Simulation summary

Within r2SCAN, TlZnSbF6 (#143) is found to have a hull distance of 81 meV/atom, a cohesive energy Ec of 3.61 eV atom⁻¹, a crystallographic density Dx of 5.41 g cm⁻³ and a formation enthalpy with spin-orbit coupling of -2.313 eV atom⁻¹.
Within PBEsol, L12 Ni3Si is found to have a lowest optical phonon frequency at Γ (imaginary shown as negative) of 208.9 1/cm.
Within r2SCAN, the (10-13) surface of Ni2HfSb (P63/mmc) (no spin) is found to have a WF of 4.35 eV.
O'3-NaNiO2 (C2/m) was studied in r2SCAN, where its incompressibility equals 131 GPa. As measured, it has a bulk modulus of 119.6 GPa (monoclinic Jahn-Teller distorted layered, 290 K, high-pressure neutron powder diffraction).
Within r2SCAN, Sr4Au (#221) is found to have a formation energy per atom of -0.35 eV atom⁻¹.
tetragonal Sr2NiMoO6 was studied in r2SCAN+DMFT at 600 K with no U on the anions, where its DMFT absorption coefficient at 633 nm equals 0.0 per μm.
Holes in Er2O2(CN2) (P-3m1) was studied in r2SCAN+SOC, where its S (600 K, doping 1e+18 cm⁻³) equals 794 μV/K, its S (600 K, doping 1e+19 cm⁻³) equals 596 μV/K, its S (600 K, doping 1e+20 cm⁻³) equals 398 μV/K and its S (600 K, doping 1e+21 cm⁻³) equals 203 μV/K.
Sr2AuGe2 (#12) was studied in r2SCAN (remark: metallic, and in good metals electrons carry most of the heat), where its K/μ equals 1.62, its longitudinal wave velocity equals 3.65 km/s, its S-wave velocity VS equals 2.13 km/s, its Debye sound velocity vD equals 2.36 km/s, its Debye temp. equals 235 K and its glass limit of κ_lat equals 0.49 W/(m K).
Within HSE06, a substitutional Be impurity at the B site in Sr6ScAl(BO3)6 (#148) is found to have a (+1/-1) transition level above the valence band of 1.39 eV and a (+1/-1) transition level below the conduction band of 5.50 eV.
CuInSnSe4 (#82) (at 600 K) was studied in r2SCAN+rVV10, where its a-axis lattice thermal conductivity of a single 100 nm grain equals 1.1 W/(m K), its lattice thermal conductivity along the b axis within a single 100 nm grain equals 1.1 W/(m K) and its lattice thermal conductivity κL of an individual 100 nm crystallite along the c axis equals 1.5 W/(m K).
Within r2SCAN shifted to the HSE06 gap, Co5GaS8 (F-43m) is found to have an optical absorption coefficient for vertical transitions at a wavelength of 589 nm of 38 per μm and a η_max of an ideal 0.5 μm thick solar cell (direct transitions only) of 18.1 %.
Within r2SCAN+rVV10 with HSE06 band edges, the Mo(110)/SnO2(100) interface (remark: the interface didn't stay intact) is found to have a barrier height ΦBn of -0.64 eV.
Within r2SCAN+rVV10, C11H7N5 (#9) is found to have a shear modulus of 4.5 GPa, an E of 12.2 GPa, a Poisson ratio (ν) of 0.35, a crystallographic density Dx of 1.51 g cm⁻³, an incompressibility K of 12.8 GPa and an elastic anisotropy index Aᵁ of 3.5.
Within r2SCAN, hexagonal Ni2In (#194) is found to have an electric field gradient Vzz at In of 7.36 ×10²¹ V/m², an asymmetry parameter η of the In EFG tensor of 0.00, a magnitude of e²qQ/h at the In site of 137 MHz and a highest In NQR frequency of 22.9 MHz.
CaCoH4 (#63) was studied in r2SCAN, where its Js equals 0.23 T and its spin polarization of the density of states at the Fermi level equals 100 %.
A substitutional Y impurity at the Sr site in ordered Sr2Sb0.5As0.5 (#123) (1 in 16) was studied in HSE06, where its substitutional energy equals 0.64 eV.
Within r2SCAN+rVV10 with HSE06 band edges, P-6m2 WN(10-10) on P4/nmm LaOF(001) (remark: this method failed a lab check: a barrier's change between two metals on one substrate) is found to have a barrier height ΦBn of 3.46 eV and a barrier height ΦBp of 2.93 eV.
Within r2SCAN, Ca2NiCuP2 (#187) is found to have a (ρλ)_max (worst transport axis) of 313 ×10⁻¹⁶ Ω m².
Within r2SCAN+rVV10, aurivilliusite (Hg2OI) is found to have a hull distance of 0.0 meV/atom, a cohesive energy Ec of 1.82 eV atom⁻¹, a crystallographic density Dx of 8.98 g cm⁻³ and a formation enthalpy with spin-orbit coupling of -0.368 eV atom⁻¹.
A substitutional Dy impurity at the Cd site in ordered Cd0.5Zn0.5Se (#115) (in the growth that favours it most) was studied in r2SCAN+rVV10 with HSE06 band edges, where its E_f(q = +1, EF = E_VBM) equals -0.17 eV and its E_f(q = 0, EF = E_VBM) equals 1.66 eV.
Within r2SCAN+rVV10, Ba2AgSb (#225) is found to have a √⟨u²⟩ per Cartesian component for Ba at 298 K of 0.126 Å, a √⟨u²⟩ per Cartesian component for Ag at 298 K of 0.176 Å and a √⟨u²⟩ per Cartesian component for Sb at 298 K of 0.117 Å.
La3Pt2Zn2Ge4 (#71) was studied in r2SCAN, where its formation energy per atom equals -0.95 eV atom⁻¹.
Within r2SCAN+rVV10 with HSE06 band edges, a film of cubic TbHg(110) on β-Lu2Si2O7(110) (remark: this method failed a lab check: a barrier's change between two metals on one substrate; 4f levels left out) is found to have a barrier height ΦBn of 1.52 eV and a barrier height ΦBp of 5.21 eV.
A (001)-oriented surface of α-RuP4 (#14) (terminated by 2 P, with P beneath, from the bulk band edges) was studied in r2SCAN, where its surface electron affinity (EA) equals 4.66 eV.
KBi2Cl8 (#65) was studied in r2SCAN+rVV10, where its visible light transmission (VLT) through a 10 nm film equals 96 %, its spectral extent of optical hyperbolicity equals 1.37 eV and its average interband ε₂ between 800 and 2500 nm equals 0.01.
HoUSe4 (#12) was studied in r2SCAN+rVV10, where its valence-band density-of-states effective mass equals 1.9 mₑ, its effective density of states for holes at T = 300 K equals 6.5e+19 cm^-3 and its E(VB) − E(VB−1) in the spin channel of the valence-band maximum equals 0.08 eV.
Within r2SCAN, SrPdAg4 (#187) (-3% biaxial strain in the (10-10) plane, other dimensions held) is found to have a lowest optical phonon frequency at Γ (imaginary shown as negative) of 51.26 1/cm.
Within HSE06, antisite As on the In sublattice in ordered In0.125Ga0.875As (#216) (remark: further charges may be stable) is found to have a (+2/+1) double donor level above the valence band of 0.59 eV and a (+2/+1) double donor level below the conduction band of 0.46 eV.
Within r2SCAN, FrCsBaSrF6 (#216) is found to have a cell volume per atom of 23.8 A^3/atom.
Within r2SCAN+rVV10, ordered InTe0.5Se0.5 (#160) is found to have a shear modulus of 14 GPa and an E of 35 GPa.
Within r2SCAN, H-NdBO3 (at 600 K) is found to have a lattice thermal conductivity of 1.5 W/(m K), a κL (isotopically pure) of 1.5 W/(m K), a polycrystalline lattice thermal conductivity (100 nm grain size) of 1.4 W/(m K), a phonon thermal diffusivity of 0.51 mm²/s, an isochoric heat capacity per unit volume of 2.91 MJ/(m³ K) and a heat-capacity-weighted anharmonic linewidth (% of frequency) of 6.1.
The 99Ru Mössbauer spectrum of V2RuIr5 (Amm2) was studied in r2SCAN, where its Ru isomer shift relative to Ru metal equals -0.07 mm/s, its e²qQ for Ru equals -0.29 mm/s, its electric field gradient Vzz at Ru equals -3.81 ×10²¹ V/m² and its asymmetry parameter η of the Ru EFG tensor equals 0.47.